According to DFT-HSE06, ScVO4 in P21212 has a calculated direct band gap of 4.33 eV. When ScVO4 (I41/amd) is measured, the optical gap is 3.49 eV (77 K, lowest band of the luminescence excitation spectrum).
According to DFT-HSE06, Ba2YUO6 in I4/m has a calculated direct band gap of 3.92 eV.
According to DFT-HSE06, PbSnH2Cl8 in C2/m, no. 12 has a calculated direct band gap of 4.08 eV, a calculated fundamental gap including spin–orbit effects of 3.92 eV and a calculated minimum direct band gap with spin-orbit coupling of 4.04 eV.
According to DFT-HSE06, orthorhombic CaMnO3 has a calculated direct band gap of 2.59 eV. In the lab, CaMnO3 (Pnma) shows a band gap of 1.55 eV (onset of optical conductivity).
According to DFT-HSE06, CsCeFeSe3 in Cmcm has a calculated direct band gap of 1.39 eV.
At the DFT-HSE06 level, Ba2NiPuO6 in Fm-3m shows a calculated direct band gap of 2.54 eV.
At the r²SCAN+U level, Fr2NpCl6 in Fm-3m, no. 225 shows a calculated direct band gap of 2.47 eV and a calculated fundamental gap including spin–orbit effects of 2.34 eV.
According to DFT-HSE06, Suzuki-phase Na6MnBr8 has a calculated direct band gap of 4.82 eV.
At the DFT-HSE06 level, NiInCr4S8 in F-43m, no. 216 shows a calculated direct band gap of 1.54 eV.
According to DFT-HSE06, CrMoO4 in I41md has a calculated direct band gap of 2.04 eV and a density of 5.59 g/cm³.
According to DFT-HSE06, C10H14N3NaO5S in P-1, no. 2 has a calculated direct band gap of 3.51 eV and a calculated fundamental gap including spin–orbit effects of 3.48 eV.
At the r²SCAN+rVV10 level, LiGaO2 in Pbam, no. 55 shows a calculated direct band gap of 3.80 eV. Experiment gives LiGaO2 (Pna21) a band gap of 5.6 eV (powder, optical band gap).
At the DFT-HSE06 level, In3O3N in R-3m, no. 166 shows a calculated direct band gap of 1.34 eV and a calculated fundamental gap including spin–orbit effects of 1.34 eV.
At the DFT-HSE06 level, K3Ho2ErSe6 in C2/m (remark: 4f levels left out) shows a calculated direct band gap of 3.30 eV.
According to DFT-HSE06, K7TaAs4 in Pmn21, no. 31 has a calculated direct band gap of 1.88 eV, a calculated fundamental gap including spin–orbit effects of 1.87 eV and a calculated minimum direct band gap with spin-orbit coupling of 1.87 eV. When it is measured, the band gap is 1.8 eV.
According to DFT-HSE06, FrSb(PO4)2 in P-3, no. 147 has a calculated direct band gap of 5.35 eV, a calculated fundamental gap including spin–orbit effects of 5.12 eV and a calculated minimum direct band gap with spin-orbit coupling of 5.28 eV.
At the GW (G0W0@r²SCAN) level, K2Au2P2Se6 in C2/m, no. 12 shows a calculated direct band gap of 2.29 eV, a quasiparticle weight at the valence band maximum of 0.77, a Z factor at the conduction band edge of 0.79, a calculated fundamental gap including spin–orbit effects of 2.16 eV and a calculated minimum direct band gap with spin-orbit coupling of 2.27 eV. Experiment gives it a band gap of 1.93 eV (powder, 295 K, diffuse reflectance absorption edge).
At the DFT-HSE06 level, AgZr2(PO4)3 in R-3c, no. 167 shows a calculated direct band gap of 5.81 eV and a calculated fundamental gap including spin–orbit effects of 5.74 eV.
At the DFT-HSE06 level, 3R-MoTe2 shows a calculated direct band gap of 1.48 eV, a calculated fundamental gap including spin–orbit effects of 1.19 eV and a calculated minimum direct band gap with spin-orbit coupling of 1.26 eV. Experiment gives MoTe2 (2H, P63/mmc) a band gap of 1.0 eV (indirect, bulk). Experiment gives MoTe2 (P63/mmc) a smallest direct gap of 1.06 eV (spectroscopic ellipsometry).
According to DFT-HSE06, Rb3TlAc2O6 in C2/m, no. 12 has a calculated direct band gap of 2.82 eV, a calculated fundamental gap including spin–orbit effects of 2.60 eV and a calculated minimum direct band gap with spin-orbit coupling of 2.62 eV.
According to DFT-HSE06, SrZrSiO5 in C2/c, no. 15 has a calculated direct band gap of 6.14 eV and a calculated fundamental gap including spin–orbit effects of 6.10 eV.
At the DFT-HSE06 level, Al2CO in I-42d, no. 122 shows a calculated direct band gap of 3.28 eV and a calculated fundamental gap including spin–orbit effects of 2.84 eV.
At the DFT-HSE06 level, Na3BiMg2O6 in C2/m, no. 12 shows a calculated direct band gap of 3.77 eV, a calculated fundamental gap including spin–orbit effects of 3.59 eV and a calculated minimum direct band gap with spin-orbit coupling of 3.77 eV.
At the DFT-HSE06 level, Si in P21/m, no. 11 shows a calculated direct band gap of 1.38 eV and a calculated fundamental gap including spin–orbit effects of 1.38 eV. In the lab, Si (diamond structure, Fd-3m) shows a band gap of 1.12 eV. In the lab, Si (diamond, Fd-3m) shows a smallest direct gap of 3.4 eV (approximate).